H
First ionization energy: 1312 kJ/mol

N
First ionization energy: 1402 kJ/mol

Yb
First ionization energy: 603 kJ/mol

Cf
First ionization energy: 606 kJ/mol

S
First ionization energy: 1000 kJ/mol

Ta
First ionization energy: 728 kJ/mol

Mo
First ionization energy: 684 kJ/mol

Ho
First ionization energy: 581 kJ/mol

Pm
First ionization energy: 539 kJ/mol

Au
First ionization energy: 890 kJ/mol